DFT results

Q: What does r2SCAN give for Y₂Pt₉Sn (P4/mmm)?
A: The heat of formation is -0.84 eV per atom.

Q: What does PBEsol give for ZnTa₂O₆ (C2/m)?
A: The heat of formation is -2.51 eV per atom.

Q: What does HSE06 give for TiVB₂ (Amm2) (remark: doubtful: it includes the strain energy of another functional's geometry)?
A: The heat of formation is -0.95 eV per atom.

Task: estimate the r2SCAN result for Hf2MoCo (Fm-3m).
Answer: heat of formation -0.14 eV per atom

Q: What does PBEsol give for Al₅NAs₂Sb₂ (R3m)?
A: The heat of formation is -0.16 eV per atom.

Task: estimate the r2SCAN result for Ni₇Ir (P4/mmm) (remark: doubtful).
Answer: heat of formation 0.10 eV per atom

Task: estimate the r2SCAN result for Y₄ZnGe₃ (Pmm2).
Answer: heat of formation -0.86 eV per atom

Q: What does r2SCAN+rVV10 give for Sr₄Bi₂O (I4mm)?
A: The heat of formation is -1.74 eV per atom.

Q: What does r2SCAN give for zircon-type ScPO₄ (I4₁/amd)?
A: The heat of formation is -3.16 eV per atom.

Task: estimate the rev-vdW-DF2 result for cubic Laves phase ZrCo₂.
Answer: heat of formation -0.36 eV per atom
Experiment gives ZrCo2 (Fd-3m) a formation enthalpy of -107 kJ/mol (298 K, direct synthesis calorimetry).

Task: estimate the r2SCAN result for KMn₃ (P6₃/mmc).
Answer: heat of formation 0.58 eV per atom

Task: estimate the vdW-DF3-opt2 result for AgBiTe₂ (P4/mmm) (remark: doubtful: it includes the strain energy of another functional's geometry).
Answer: heat of formation -0.03 eV per atom

Q: What does r2SCAN give for columbite CaNb₂O₆?
A: The heat of formation is -3.13 eV per atom.
Experimentally, it has a formation enthalpy of -2664 kJ/mol (powder, 298.15 K).

Task: estimate the r2SCAN result for NiGe₂ (Pnnm).
Answer: heat of formation -0.07 eV per atom

Task: estimate the PBEsol result for LiLu2AuO2Te2 (P-4m2).
Answer: heat of formation -1.95 eV per atom

Task: estimate the LAK result for TiCu₂Ga (F-43m).
Answer: heat of formation -0.17 eV per atom